Simulation summary

Compound  Symmetry  System  Method  Remark  Result  measured
K2TlSb2  Pnma  -  r2SCAN+rVV10  -  average volume per atom 37.6 Å³/atom  -
C2TaTi  P4/mmm, No. 123  same cell size and shape as ZrTaC2  DFT (PBEsol)  -  intrinsic resistivity at 300 K 25.8 uOhm cm  -
As2W  C2/m, No. 12  -  PET-OMAD-S (machine-learned potential)  without LO-TO splitting  highest optical phonon frequency at Γ 291 cm-1  -
LaMg2O6Ta  R-3, No. 148  (0001) biaxial strain, ε = +2%  DFT (PBEsol)  -  average volume per atom 13.1 Å³/atom  -
AsF3  P213  -  r2SCAN+D4  -  formation energy -2.25 eV atom⁻¹  -
CdI2-type HfSe2  -  ultrathin sheet, 2L  PET-OMat-S+D3(BJ) (machine-learned potential)  -  cleavage energy E_cl 0.44 J/m²  -
BaBi2Mn2  I4/mmm, No. 139  -  r2SCAN meta-GGA  -  density 7.36 g/cm3; cohesive energy (E_coh) 3.16 eV atom⁻¹  -
Al2S3  R-3c, No. 167  -  DFT (PBEsol)  -  directional harmonic mean hole mass ⟨1/m_h*⟩⁻¹ 0.656 m_e; Voigt–Reuss–Hill shear modulus 56.18 GPa; Hill-averaged Young's modulus 142.6 GPa; elastic stiffness coefficient c11 183.3 GPa; elastic stiffness coefficient c12 70.39 GPa  -
B3C3La  Amm2, No. 38  -  r2SCAN meta-GGA  -  average volume per atom 11.8 Å³/atom  -
anti-rutile NTi2  -  (001) biaxial strain, ε = +3.6%  DFT (PBEsol)  -  phonon-limited basal-plane resistivity at 300 K 47.80 uOhm cm; phonon-limited resistivity along the c axis at 300 K 16.36 uOhm cm; electron-phonon coupling parameter 0.372; conduction-electron mean free path at 300 K 4.921 nm  -
HfO5W  P-1, No. 2  -  DFT (PBE)  -  computed band gap 2.85 eV  -
AlN2Sc  R-3m, No. 166  -  DFT (PBE)  -  computed band gap 0.75 eV  -
F4LiW  P2/c, No. 13  -  r2SCAN+U  -  computed minimum direct energy gap 4.02 eV  -
MgSb  P63/mmc, No. 194  -  r2SCAN meta-GGA  -  average volume per atom 26.0 Å³/atom  -
PrCo3B2  P6/mmm  -  DFT (PBE)  -  density 8.21 g/cm3; energy relative to competing phases 62 meV per atom; N(E_F) 0.58 per eV per atom  -
Cr2O8Sr3  C2, No. 5  -  r2SCAN+U  -  largest local moment 0.77 μB; magnetization 0.13 T; E(lowest non-FM order) − E(FM) 1 meV per magnetic atom  Cr2O8Sr3 (monoclinic, orbitally ordered, C2/c): saturation moment per atom = 0.1515 μB (single crystal, in a saturating field, 1.5 K, pulsed high-field magnetisation)
O6Sr2TeZn  Fm-3m, No. 225  -  r2SCAN meta-GGA  -  computed minimum direct energy gap 2.13 eV  O6Sr2TeZn (C2/m): band gap = 4.14 eV (powder, 298 K, diffuse reflectance)
Bi2MnTe4  -  ultrathin sheet, two monolayers stacked with a 180° twist, tellurium above bismuth  DFT-LDA  -  maximum local spin moment 4.007 μB  -
Ge2PtZr  Pmn21, No. 31  (010) slab, t_film = 12.5 Å  SCAN  -  density of electronic states g(E) within roughly 0.2 eV on either side of the Fermi level 0.487 states/eV per atom  -
Co3Li2  P4/nmm, No. 129  double counting: fixed, kelvin: 600  PBEsol+DMFT at 600 K with a fixed double counting, paramagnetic  -  charge gap of the paramagnetic DMFT solution 0.0 eV; DMFT mass enhancement 3.2; DMFT-calculated electronic heat capacity coefficient per f.u. 121.8 mJ/(mol K²); largest PM-state long-lived site magnetic moment along one axis calculated with DMFT 1.2 μB; largest DMFT instantaneous on-site magnetic moment (z component) 1.72 μB  -
double perovskite La2LiO6Ru  -  -  r2SCAN meta-GGA  -  density 6.51 g/cm3; energy relative to competing phases -50 meV per atom; cohesive energy (E_coh) 5.99 eV atom⁻¹  -
Al2AsBSb2  I-4m2, No. 119  -  DFT (PBEsol)  -  Voigt–Reuss–Hill shear modulus 40.05 GPa; Hill-averaged Young's modulus 101.3 GPa; elastic stiffness coefficient c11 129.1 GPa; elastic stiffness coefficient c12 31.26 GPa; elastic stiffness coefficient c13 50.77 GPa; elastic stiffness coefficient c33 121.8 GPa  -
BrClS2Sb2  Pmn21, No. 31  -  derived from a calculation of effective masses (r2SCAN on HSE06+D3's structure, without spin-orbit coupling)  -  limited m*_DOS for electrons (r2SCAN) 1.80 m_e  -
NbRu2Ti  Fm-3m, No. 225  -  PET-OMAD-S (machine-learned potential)  -  bulk modulus 225 GPa  -
AsCaNi  P63/mmc, No. 194  -  r2SCAN meta-GGA  the magnetic order is undecided  net spin moment 0.07 μB/atom  -
NaTe6Zr2  Pmm2, No. 25  -  r2SCAN+rVV10, for the best-conducting or the mean polarisation  -  energy ħω_pl of the lowest plasma resonance (highest-conductivity or mean polarisation) 16.24 eV  -
rutile O2Sn  -  +1% uniaxial strain parallel to [001]  rigid-ion Morse (force field)  -  energy relative to the unstrained structure 1.297 meV per atom; uniaxial normal stress (compression negative) 3.450 GPa  -
w-BN  P63mc, No. 186  (11-20) biaxial strain, ε = +0.8%  DFT (PBEsol)  -  lattice parameter a 2.557 angstrom; unit cell dimension c 4.239 angstrom; density 3.452 g/cm3; mean NN distance 1.563 angstrom; shortest bond length from B to its first coordination sphere 1.563 angstrom; maximum first-shell B–neighbour separation r_max 1.588 angstrom  unstrained BN (w-BN, wurtzite-like, P63mc): density = 3.49 g/cm³; unstrained BN (wurtzite (B4), P63mc): a = 2.55, c = 4.215 Å (X-ray powder diffraction)
BiKSn  P63mc, No. 186  -  DFT-LDA  -  Voigt–Reuss–Hill shear modulus 13.57 GPa; Hill-averaged Young's modulus 34.31 GPa; elastic stiffness coefficient c11 47.28 GPa; elastic stiffness coefficient c12 19.39 GPa; elastic stiffness coefficient c13 15.38 GPa; elastic stiffness coefficient c33 30.24 GPa  -
NaV2F5  I4mm  -  r2SCAN+U  -  density 3.17 g/cm3  -
Au2GaMg  P63/mmc, No. 194  -  r2SCAN meta-GGA  -  average volume per atom 18.1 Å³/atom  volume = 17.91 Å³/atom (297 K, diffraction)
Cl2NbS  C2, No. 5  -  r2SCAN+rVV10  -  density 3.49 g/cm3; energy relative to competing phases 152 meV per atom; cohesive energy (E_coh) 4.45 eV atom⁻¹  -